DFT results

r²SCAN gives MgSiAs₂(010) surface (Pna2₁, no. 33) a surface energy of 0.62 J/m^2. HSE06 gives TlPbMnBr₅ (C2/c, no. 15) a magnitude of the largest Mn magnetic moment within atomic spheres of 4.43 Bohr magnetons. r²SCAN gives Y2Sn5 (Pmmn) a rigidity modulus of 38.7 GPa, a Young's modulus (Y) of 96.2 GPa, a Poisson coefficient of 0.24, a crystallographic density Dx of 6.89 g/cm³, a bulk modulus of 61.6 GPa and a universal anisotropy factor AU of 0.42. r²SCAN+rVV10 gives Cs3LiHg2Cl9 (P-3m1) a mean atomic volume of 27.6 A^3/atom. r²SCAN with spin–orbit coupling gives free holes in ThNF (R3̄m, no. 166) a 300 K Seebeck coefficient when doped to 1e+18 carriers per cubic centimeter of 644 μV/K, a 300 K Seebeck coefficient when doped to 1e+19 carriers per cubic centimeter of 446 μV/K, a 300 K Seebeck coefficient when doped to 1e+20 carriers per cubic centimeter of 248 μV/K and a 300 K Seebeck coefficient when doped to 1e+21 carriers per cubic centimeter of 65 μV/K. r²SCAN+rVV10 predicts that Nb₅Si₂As(103) surface (I4/mcm, no. 140) has a surface energy of 2.62 J/m^2. r²SCAN predicts that SnO₂ (Ama2, no. 40) has a crystallographic density Dx of 3.673 g/cm³, a mean nearest-neighbor separation of 1.945 Å, an a-axis lattice constant of 9.699 Å, a length of lattice vector b of 9.749 Å, a c-axis length of 5.765 Å and a mean distance between the tin site and the 4 closest atoms of 1.946 Å. In experiments on SnO2 (cassiterite, P42/mnm), the density is 6.95 g/cm³ (single crystal). r²SCAN+rVV10 predicts that a film of hexagonal YB₂(101̄1) on trigonal La₂O₃(0001) has a d_min (film–substrate) of 1.51 Å and an interface dipole barrier of 1.11 eV. r²SCAN gives Pd₄Cu₃Ag (P4/mmm, no. 123) a Pd 4d PDOS at EF (states/eV/Pd atom) of 0.39, a Cu 3d PDOS at EF (states/eV/Cu atom) of 0.31 and an Ag 4d PDOS at EF (states/eV/Ag atom) of 0.11. r²SCAN predicts that AgAl₁₁O₁₇ (Cmcm, no. 63) has a me* (DOS) of 0.72 mₑ, a NC (300 K) of 1.5e+19 cm^-3, an energy of the next conduction band above the lowest one of 0.00 eV, a mh* of 11 mₑ, a valence-band density-of-states effective mass of 18 mₑ and a NV (300 K) of 1.8e+21 cm^-3. r²SCAN+U gives CoTiO₃ (R3̄, no. 148) a largest atomic magnetic moment of 2.59 Bohr magnetons, a Js of 0.00 T and an E(lowest non-FM order) − E(FM) of -3 meV per magnetic atom. In the lab, it shows an ordered moment of 3.08 μB (ilmenite, for Co, 1.5 K, neutron powder diffraction). r²SCAN+rVV10 predicts that SrTe₂ (I4/mcm, no. 140) has an average Bader charge of Sr of 1.47 e and an average Bader charge of Te of -0.73 e.